First-principles data

crystal, symmetry, system, observed, theory, result
V₃ZnO₇, "P-1, no. 2", "O 1s core electrons, reference: IrO2, in space group 136", -, r²SCAN, EB measured from E_VBM 529.55 eV; binding energy shift ΔEB -0.45 eV; initial-state component of the XPS chemical shift -1.20 eV; screening contribution to ΔEB 0.74 eV
AuRhBa₂N, "P4/mmm, no. 123", -, -, HSE06, theoretical bandgap energy 0.00 eV
KBeAs, P-6m2, -, -, r²SCAN, K/G 1.30; longitudinal acoustic velocity 5.38 km/s; transverse sound velocity 3.32 km/s; Debye sound velocity vD 3.66 km/s; Debye characteristic temperature 385 K; minimum lattice thermal conductivity κ_min 0.83 W m-1 K-1
RbIrP₂O₈, "R-3, no. 148", 193Ir Mössbauer resonance, -, r²SCAN, isomeric shift of iridium referred to Ir metal -0.66 mm/s
BaPbF6, R-3m, -, volume = 15.08 Å³/atom (diffraction), WC, cell volume per atom 16.0 A^3/atom
Eu2SiO4(CO3), P-1, -, -, r²SCAN, magnetic moment 1.09 μB/atom
AgPtMg₂, "Fm-3m, no. 225", -, -, r²SCAN, unscreened Drude plasma frequency ħω_p 7.75 eV; lowest plasmon frequency 14.23 eV; plasmonic FOM (−Re ε/Im ε) at 633 nm 2.1; percentage of solar radiation absorbed by an opaque slab 21 %; luminous transmittance T_lum for a 10 nm thin film 40 %; mean interband ε″ (800–2500 nm) 31
Cr₃Sr₂As₂O₂, "I4/mmm, no. 139", -, -, r²SCAN, minimum chromium–oxygen bond distance d_min 2.02 angstrom; minimum chromium–arsenic bond distance d_min 2.54 angstrom; minimum strontium–oxygen bond distance d_min 2.61 angstrom
ZnHgPbTe₃, "I4mm, no. 107", at 4 GPa, -, r²SCAN, density of states within about 0.2 eV of the Fermi energy 0.421 states/eV per atom
InPt₂SrGe, "P4/nmm, no. 129", -, -, r²SCAN, DOS at the Fermi level (SOC included) 0.51 per eV per atom
Hf2Co2Ir2ZnIn, P-4m2, -, -, r²SCAN, elastic stiffness C11 299 GPa; elastic stiffness C12 94.9 GPa; elastic stiffness C13 154 GPa; elastic stiffness C33 244 GPa; elastic stiffness C44 107 GPa; elastic stiffness C66 44.2 GPa
C₂₀H₂₀N₄O₁₈Tb₂, "P-1, no. 2", -, -, r2SCAN+rVV10, K/G 2.14; longitudinal acoustic velocity 4.17 km/s; transverse sound velocity 2.24 km/s; Debye sound velocity vD 2.50 km/s; Debye characteristic temperature 356 K; minimum lattice thermal conductivity κ_min 1.1 W m-1 K-1